DFT results

Formula, Space group, Case, Functional, Volume [Å³ per atom], experiment
Pd4Au2Sn, P1, -, DFT (r2SCAN), 16.4, -
Au2O, #224, -, DFT (r2SCAN), 17.6, -
CuRu5Nb6, #71, -, DFT (r2SCAN), 15.7, -
Al31BiSb16As16, C2, no spin, HSEsol, 25.7, -
Sc6P2Te3S, #12, -, DFT (r2SCAN), 21.7, -
Ag3Au2Y3, #189, "ε_[11-20] = +2%, uniaxial", DFT (r2SCAN), 22.8, -
TiNbO4, C2/m, -, SevenNet-0 (machine-learned potential), 13.3, -
Au4Pd3Sc2, #12, -, DFT (r2SCAN), 16.9, -
fcc Sr, -, -, MS2, 54.2, volume 56.32 Å³/atom (diffraction)
C18H13AuFP, #2, -, r²SCAN+rVV10, 10.5, -
CdSn3S4, #221, (001) plane strained biaxially by -2.4%, MACE-MPA-0 (machine-learned potential), 23.3, -
PbSrBa2Te4, #10, -, DFT (PBEsol), 38.2, -